Calculated properties

r2SCAN meta-GGA predicts that BaSr2Pd [Pnna, No. 52] has an absolute value of the nuclear quadrupole coupling constant of strontium of 26.5 MHz, a highest-frequency Sr NQR line of 4.40 MHz, a palladium electric field gradient (V_zz) of 1.93 ×10²¹ V/m², a palladium electric field gradient (EFG) asymmetry parameter of 0.75, an absolute value of the nuclear quadrupole coupling constant of palladium of 30.8 MHz and a highest-frequency Pd NQR line of 8.51 MHz.
Experiment gives undoped Tl2Hg3Se4 (C2/c) an optical gap of 1.57 eV (at an unstated temperature). HSE06 hybrid DFT gives As substituting for Se (site 1 of 2) in Tl2Hg3Se4 [C2/c] (1 in 16) a calculated widest DOS gap near the Fermi level E_F of 1.359 eV and a calculated energy separation between the highest filled and lowest empty states of 0.000 eV.
r2SCAN meta-GGA predicts that SrIrSi [P213, No. 198] has a rigidity modulus of 18.1 GPa, an E-modulus of 51.1 GPa, a Poisson's ratio σ of 0.41, a calculated density of 7.52 g/cc, an inverse volume compressibility of 91.8 GPa and a Ranganathan–Ostoja-Starzewski anisotropy index of 0.51.
PET-OMat-S (machine-learned potential) predicts that Ti2Co3Al [P4/mmm, No. 123] (remark: without LO-TO splitting) has an ω_max(Γ) of 363 1/cm.
r2SCAN meta-GGA gives Mn2NiGaC [P4/mmm] a log-log slope of magnetic moment versus volume of 1.53 and an inverse volume compressibility of 117 GPa.
r²SCAN+rVV10 gives MgSb2Se4 [Cmc21] a mean net atomic charge of Mg from Bader analysis of 1.67 e, a mean net atomic charge of Sb from Bader analysis of 1.03 e and a mean net atomic charge of Se from Bader analysis of -0.93 e.
r2SCAN meta-GGA predicts that CePd3In2 [Pnma, No. 62] has a calculated density of 9.63 g/cc, a decomposition energy (negative if stable) of -32 meV atom⁻¹, a cohesive energy of 4.28 eV/atom and a DOS at E_F of 0.44 per eV per atom.
r²SCAN+SOC gives KPt2S3 [R-3m] (remark: The undoped crystal's own electrons and holes change the coefficient by 10 μV/K or more up to 10¹⁸ per cm³ at 900 K, and the second set's often at heavier doping and lower temperature too. Those values hang on the gap, and on giving electrons and holes the same relaxation time. r2SCAN usually makes a gap too narrow. HSE06 gives these bands a gap of 2.03 eV) an intrinsic S at T = 900 K (DOS scattering model) of -737 μV K⁻¹.